DFT results

Cd5S2Se3 (R3m); HISS; computed minimum direct band gap 1.919 eV
SnPt2S4Se2 (P3m1); DFT-HSE06; computed minimum direct band gap 1.622 eV; 50th-percentile optical transition energy 3.696 eV
MgCd4Se5 (R3m); N12-SX; computed minimum direct band gap 1.778 eV
Sc2GaAlN4 (C2/m), at 4 GPa; DD-r2SCANH; computed minimum direct band gap 2.881 eV
Ca2BaI6 (P-31m), at 1 GPa; DFT-HSE06; computed minimum direct band gap 4.743 eV
InGa4P4Sb (R3m); M06-HF; computed minimum direct band gap 5.298 eV
Li6UO6 (hexalithium uranate) (R-3m), +2% uniaxial strain along [1-100]; DD-RSH-CAM; computed minimum direct band gap 6.554 eV
YAgS2 (P-421m), on the lattice of YAgSe2; DD-r2SCANH; computed minimum direct band gap 2.581 eV
Hf2Sn3S6Se4 (P3m1), at 2 GPa; r2SCANh; computed minimum direct band gap 2.026 eV
C26H10N4 (P-1), at 8 GPa; HSE06+D3(BJ); computed minimum direct band gap 0.764 eV
Ga3B2Sb5 (I-4m2); DFT (LDA) (remark: doubtful: the gap is so narrow that the bands may be crossed or inverted); computed minimum direct band gap 0.062 eV
GeS2 (germanium disulfide) (Fdd2), +4.5% shear strain between [001] and [010]; rVV10; computed minimum direct band gap 2.416 eV
thallium vanadium fluoride TlVF8 (Amm2), -1% uniaxial strain along [001]; evGW0@r2SCAN; computed minimum direct band gap 5.651 eV
alpha-PbO2-type germanium dioxide (Pbcn); DFT-PBEsol; computed minimum direct band gap 1.898 eV; vs measured: GeO2 (rutile, P42/mnm): band gap = 4.68 eV
indium aluminum phosphide InAlP2 (P-4m2); HISS+SOC; computed minimum direct band gap 2.400 eV; vs measured: In0.5Al0.5P (zincblende random alloy, F-43m): smallest direct gap = 2.6 eV (film, low-temperature optical absorption)
MgZn4SSe4 (R3m), at 1.5 GPa; DD-PBE0; computed minimum direct band gap 2.772 eV
Mo2S2SeTe, isolated sheet; TASK; computed minimum direct band gap 1.544 eV
Ruddlesden-Popper strontium orthotitanate, +2.25% shear strain between [001] and [110]; DSH; computed minimum direct band gap 4.899 eV
HfSiC2 (P3m1), -0.5% uniaxial strain along [0001]; mBJ; computed minimum direct band gap 2.131 eV
GaPSSe3 (P1); DFT-r2SCAN; computed minimum direct band gap 2.309 eV
Mg6ZnS2Se5 (R3m); PBE0; computed minimum direct band gap 3.741 eV
PbSn4SeTe4 (I4mm), +1% biaxial strain in the (100) plane; r2SCANh; computed minimum direct band gap 0.654 eV
SrIn2O4 (strontium indate) (Pnma), -2% biaxial strain in the (010) plane; DFT-HSE06; computed minimum direct band gap 3.627 eV; vs measured: unstrained SrIn2O4 (tunnel structure, Pnma): band gap = 3.6 eV